At the DFT-PBE level, D022 VAl3 (I4/mmm, tetragonal) shows an average volume per atom of 15 A^3/atom.
At the DFT-r2SCAN level, CaF2 (Fm-3m, cubic) shows a magnetization M of 0.0 Bohr magnetons per atom.
At the r²SCAN+U+rVV10 level, Rb2CuVI6 (C2, monoclinic) shows a zz component of the Rb electric-field-gradient tensor in its principal axis system of -1.89 ×10²¹ V/m², an EFG asymmetry parameter η at the Rb site of 0.47, a size of the Rb NMR quadrupolar coupling CQ of 6.11 MHz, a maximum rubidium nuclear quadrupole resonance (NQR) frequency of 3.17 MHz, a zz component of the Cu electric-field-gradient tensor in its principal axis system of 1.49 ×10²¹ V/m² and an EFG asymmetry parameter η at the Cu site of 0.72.
According to r²SCAN+rVV10, Na3Cd4 (Immm, orthorhombic) has a magnetization M of 0.0 Bohr magnetons per atom.
According to PET-MAD-S 1.6 (machine-learned potential), RaSnF6 (R-3, rhombohedral) has a minimum optical phonon frequency ω_min at the Γ point (imaginary modes negative) of 80.03 cm-1.
According to r²SCAN+U, Na2Mn2PdO6 (C2/m, monoclinic) has a convex hull distance ΔE_hull of 64 meV per atom and a volumetric mass density of 4.59 g/cc.
At the DFT-r2SCAN level, Y4Ga2N (I4/mmm, tetragonal) shows a free-carrier plasma frequency of 2.22 eV, a r.m.s. Fermi speed of 3.20 ×10⁵ m/s, a product of electrical resistivity ρ and carrier mean free path λ of 33.0 ×10⁻¹⁶ Ω m², a smallest principal plasma frequency of 1.96 eV, a maximum plasma energy ħω_p of 2.34 eV and an electrical resistivity times electron mean free path (ρ·λ) for transport along the best axis of 29.2 ×10⁻¹⁶ Ω m².
According to r²SCAN+rVV10, AgScTe2 (P2/m) has a convex hull distance ΔE_hull of 43 meV per atom, an energy of cohesion of 3.99 eV/atom, a volumetric mass density of 5.93 g/cc and a formation energy with SOC of -0.879 eV/atom.
According to r²SCAN+rVV10 with HSE06 band edges, hexagonal Li3P(0001) on a cubic LaP(100) substrate has a valence band lineup (Li3P measured from LaP) of -0.118 eV and a conduction band lineup (Li3P measured from LaP) of 1.09 eV.
At the r²SCAN+rVV10 level, La8SiAs5 (I-4) shows a centroid of the occupied As 4s PDOS (EF = 0) of -10.60 eV, a 4p orbital population per As atom (occupied states) of 3.7 and a centroid of the occupied As 4p PDOS (EF = 0) of -2.73 eV.
According to r²SCAN+rVV10, PuSe2IBr (P-1, triclinic) has an average Bader volume of Pu of 19.6 Å³, an average Bader volume of Se of 31.3 Å³, an average Bader volume of I of 45.3 Å³ and an average Bader volume of Br of 35.6 Å³.
According to DFT-r2SCAN, MgHf2O5 (Cmcm, orthorhombic) has a volumetric mass density of 7.315 g/cc, a mean nearest-neighbor separation of 2.008 angstrom, a unit-cell parameter a of 3.939 angstrom, a b lattice parameter of 10.26 angstrom, a lattice constant c of 10.36 angstrom and a mean bond length between the Hf site and its 5 nearest neighbours of 2.052 angstrom.
At the r²SCAN with HSE06 band edges level, Ag on Hg's site in Ag4HgGe2S7 (Cc) shows a (0/-1) charge transition level above the VBM of 0.09 eV and a (0/-1) charge transition level below the CBM of 1.53 eV.
At the DFT-r2SCAN level, Ge6Si3C (R3m) (+2.4% biaxial strain in the (0001) plane) shows an average volume per atom of 21 A^3/atom.
At the DFT (LDA) level, Ti4RuPd (P4/mmm) shows a density of states within about 0.4 eV of the Fermi energy of 0.826 states/eV per atom.
At the r²SCAN+rVV10 level, TaO2I (Cmcm, orthorhombic) (at 600 K) shows a lattice thermal conductivity (kL) of 5.9 W/(m K), a phonon thermal conductivity of the isotopically pure crystal of 5.9 W/(m K), a lattice thermal conductivity κL for 100 nm grains of 4.7 W/(m K), a phonon thermal diffusivity Dph of 2.9 mm²/s, a volumetric specific heat at constant volume of 2.04 MJ/(m³ K) and an anharmonic phonon line width in % of frequency (heat-capacity-weighted average) of 3.8.
According to HSE06+D3(BJ), BiSbOS2 (P4/nmm, tetragonal) (remark: without LO-TO splitting) has a top zone-centre optical mode of 520 cm-1.
In the lab, SrRuO3 (Pnma) shows a shear modulus of 60.1 GPa (sound velocities), a Young's modulus of 161 GPa (sound velocities), a Poisson's ratio of 0.343 (polycrystal, 97% dense, ultrasonic pulse-echo) and a bulk modulus of 171.5 GPa (polycrystal, speeds of sound). In the lab, SrRuO3 (orthorhombic perovskite, Pnma) shows a density of 6518 kg/m³, or 6.518 g/cm³. According to DFT-r2SCAN, SrRuO3 (Cmmm, orthorhombic) has a modulus of elasticity in shear of 74.1 GPa, an E-modulus of 192 GPa, a Poisson's ratio (μ) of 0.29, a volumetric mass density of 6.53 g/cc, a bulk modulus of elasticity of 151 GPa and a universal anisotropy of 1.5.
At the DFT-r2SCAN level, a C_Si-Na_i pair in quartz (SiO2) (P3221, trigonal) (remark: the host may rearrange around C_Si–Na_i(-1); C_Si–Na_i can rearrange into a lower defect) shows a (0/-1) charge transition level above the VBM of 5.17 eV.
At the r²SCAN shifted to the HSE06 gap + spin-orbit coupling level, olivine-type Li2ZnI4 shows a na(589 nm) of 2.08, a refractive index along the b axis at 589 nm of 2.08 and a refractive index n in the crystallographic c direction at λ = 589 nm of 2.12.
According to DFT-r2SCAN, GdScRuB6 (Pbam, orthorhombic) (remark: the magnetic order is undecided) has a maximum local magnetic moment of 6.96 μB, a μ0M of 0.00 T, a spin polarization ratio at the Fermi energy (absolute value) of 0.00 % and a min(E_non-FM) − EFM of -1 meV per magnetic atom.
According to r²SCAN + spin-orbit coupling, VMn3Ru4 (Pmmm, orthorhombic) has a magnetic hardness parameter of 0.36, an upper limit of the energy product of 191 kJ/m³ and a spin magnetization μ₀M of 1.12 T.
At the r²SCAN + spin-orbit coupling level, CuNiPtS4 (Imma, orthorhombic) shows a spin magnetization μ₀M of 0.10 T.
According to r²SCAN+rVV10, RbBi3S5 (Pnma, orthorhombic) has a u_rms(S) along a at 298 K of 0.129 angstrom, a root-mean-square displacement of sulfur atoms along b at 298 K of 0.109 angstrom and an rms thermal displacement of S atoms parallel to c at 298 K of 0.126 angstrom.